Simulation summary

## C$_3$H$_7$NO$_5$ (P2$_1$/c)
r2SCAN+rVV10 shifted to the HSE06 gap results
refractive index at 589 nm (at 19° from a): 1.50
refractive index at 589 nm (along b): 1.62
refractive index at 589 nm (at 14° from c): 1.68

## La4AsP2N (Cmcm)
r2SCAN+rVV10 shifted to the HSE06 gap results
refractive index at 589 nm (along a): 3.29
refractive index at 589 nm (along b): 3.51
refractive index at 589 nm (along c): 3.82

## CuIn$_5$Se$_8$ (C2)
r2SCAN+rVV10 shifted to the HSE06 gap results
refractive index at 589 nm (along b): 3.02
refractive index at 589 nm (nearly perpendicular to the bc plane): 3.03
refractive index at 589 nm (at 9° from c): 3.13

## Br$_5$CLa$_3$ (C2/c)
r2SCAN+rVV10 shifted to the HSE06 gap results
refractive index at 589 nm (at 47° from c): 2.29
refractive index at 589 nm (along b): 2.32
refractive index at 589 nm (at 30° from a): 2.37

## AgCl$_6$Li$_2$Pu (R3)
r2SCAN shifted to the HSE06 gap results
refractive index at 589 nm (across c): 1.77
refractive index at 589 nm (along c): 1.76

## CmPoCl (Pnma)
r2SCAN+rVV10 shifted to the HSE06 gap results
refractive index at 589 nm (along a): 3.88
refractive index at 589 nm (along b): 3.97
refractive index at 589 nm (along c): 3.68

## CuAlSnS4 (Imma)
r2SCAN shifted to the HSE06 gap results
refractive index at 589 nm (along a): 3.05
refractive index at 589 nm (along b): 2.96
refractive index at 589 nm (along c): 3.05

## Br$_9$Ca$_2$Cs$_3$Tl (P-3m1)
r2SCAN+rVV10 shifted to the HSE06 gap results
refractive index at 589 nm (across c): 1.99
refractive index at 589 nm (along c): 2.02

## RbAuBr2Cl2 (C2/c)
r2SCAN+rVV10 shifted to the HSE06 gap results
refractive index at 589 nm (nearly perpendicular to the bc plane): 2.23
refractive index at 589 nm (at 8° from c): 2.40
refractive index at 589 nm (along b): 2.70

## AuCaO$_6$Se$_2$ (C2/c)
r2SCAN shifted to the HSE06 gap results
refractive index at 589 nm (at 22° from a): 1.85
refractive index at 589 nm (at 24° from c): 2.06
refractive index at 589 nm (along b): 2.50

## Ac4NiAl3O12 (I4/mmm)
r2SCAN+U shifted to the HSE06 gap results
refractive index at 589 nm (across c): 2.72
refractive index at 589 nm (along c): 2.33

## Y$_2$Ti$_2$O$_7$ (yttrium dititanate) (C2/m)
r2SCAN shifted to the HSE06 gap results
refractive index at 589 nm (nearly perpendicular to the ab plane): 1.93
refractive index at 589 nm (along b): 1.95
refractive index at 589 nm (at 4° from a): 1.96
experiment: Y2Ti2O7 (Fd-3m): refractive index 2.34 (quoted bulk value)

## brannerite-type magnesium metavanadate (C2/m)
r2SCAN shifted to the HSE06 gap results
refractive index at 589 nm (nearly perpendicular to the ab plane): 2.17
refractive index at 589 nm (along b): 2.28
refractive index at 589 nm (at 6° from a): 2.45